Computed values

compound, space group, system, method, result, lab value
vanadium antimonide V3Sb2, "C2/m, #12", "double counting: fixed, kelvin: 600", "PBEsol+DMFT at 600 K with a fixed double counting, paramagnetic", paramagnetic DMFT band gap 0.0 eV; DMFT quasiparticle mass enhancement m*/mb 1.5; γ_DMFT per f.u. 20.7 mJ/(mol K²); largest PM-state long-lived site magnetic moment along one axis calculated with DMFT 0.5 μB; largest DMFT instantaneous local moment m_inst along the spin quantisation axis 2.00 μB, "V3Sb2 (R-3m): band gap 0 eV (a metal, no gap), Sommerfeld coefficient 18.5 mJ/(mol K²) (at low temperatures, from the heat capacity, on a polycrystal)"
TiMoH3, P4/nmm, element: H, "a learned potential, harmonic, at constant volume, on a structure that the potential relaxed and DFT didn't", harmonic heat capacity at 298 K by a learned potential 52.0 J/(mol K), -